{"formula": "ZrMoNb₂N₄", "sg": "P6̄m2, No. 187", "xc": "DFT-PBEsol", "phonon-limited resistivity at 300 K [μΩ cm]": 51.4}
{"formula": "Ti(SCN)₂Cl₂", "sg": "P1̄, No. 2", "xc": "r²SCAN+D4", "lowest optical vibration [cm⁻¹]": 25, "highest vibration at Γ, with the longitudinal shift [cm⁻¹]": 2150, "total width of the hyperbolic ranges [cm⁻¹]": 270, "lowest polar vibration [cm⁻¹]": 37}
{"formula": "C15 ZrZn₂", "experiment": "saturation magnetisation 0.04 T", "xc": "DFT-PBE", "largest atomic moment [μB]": 0.54, "magnetisation [T]": 0.20, "size of the spin polarisation at Fermi level [%]": 42, "lead of parallel spins over the best other order [meV per magnetic atom]": 30}
{"formula": "lithium iron silicate", "sg": "P2/c, No. 13", "xc": "r²SCAN+U", "calculated least direct gap [eV]": 3.47}
{"formula": "K₂TaNbO₆", "sg": "Fm3̄m, No. 225", "experiment": "KTa0.5Nb0.5O3 (alloy): band gap 3.6 eV", "xc": "PBE0", "calculated band gap [eV]": 3.84}
{"formula": "rhombohedral BaTiO3", "sg": "R3m", "case": "+3% uniaxial strain along [0001]", "experiment": "unstrained BaTiO3 (P4mm): thermal conductivity 3 W/(m K) (ceramic), thermal conductivity 5.5 W/(m K) (in the basal plane, 300 K, steady state)", "xc": "DFT-PBEsol", "lowest optical phonon at the zone centre (negative if imaginary) [cm⁻¹]": 146.5, "mean lattice thermal conductivity at 300 K [W/(m K)]": 5.904, "lattice thermal conductivity across the c axis at 300 K [W/(m K)]": 6.394, "mean lattice thermal conductivity at 300 K with a single isotope of each element [W/(m K)]": 5.925}
{"formula": "MoCoCu2", "sg": "P4mm", "case": "on the lattice of TiCoCu2", "xc": "DFT-PBE", "net magnetic moment [μB/atom]": 0.00}
{"formula": "rutile cobalt(II) fluoride", "experiment": "formation enthalpy -692.9 kJ/mol (298 K)", "xc": "r²SCAN+U", "formation energy [eV/atom]": -2.36}
{"formula": "Pb5Bi3Te10", "sg": "P-3m1", "xc": "a learned potential, harmonic, on a structure that the potential relaxed and DFT didn't", "lowest optical phonon at Γ (negative if imaginary) by a learned potential [cm⁻¹]": 13, "highest phonon at Γ without the LO shift by a learned potential [cm⁻¹]": 136, "lowest phonon among the waves that double the cell (negative if imaginary) by a learned potential [cm⁻¹]": 7, "most imaginary phonon (negative, or 0 if there is none) by a learned potential [cm⁻¹]": 0, "top of the phonon spectrum by a learned potential [cm⁻¹]": 137, "mean phonon frequency by a learned potential [cm⁻¹]": 74}
{"formula": "RbK₂Au₃P₂", "sg": "R3̄m, No. 166", "xc": "DFT (r2SCAN)", "electron mass in the lightest direction [mₑ]": 0.30, "electron mass in the heaviest direction [mₑ]": 0.58, "density-of-states mass of the electrons [mₑ]": 1.11, "electrons' distance to the next band at their edge [eV]": 1.21, "electrons' least distance to the next band, among the states near their edge [eV]": 0.45, "hole mass in the lightest direction [mₑ]": 0.56}
{"formula": "Ba₂CaAs₂", "sg": "Ibam, No. 72", "xc": "DFT-PBE", "formation energy [eV/atom]": -1.13}
{"formula": "LaSeBr", "sg": "P4/nmm, No. 129", "xc": "r²SCAN+rVV10", "density [g/cm³]": 5.29, "energy above competing phases [meV/atom]": 63, "cohesive energy [eV/atom]": 5.07}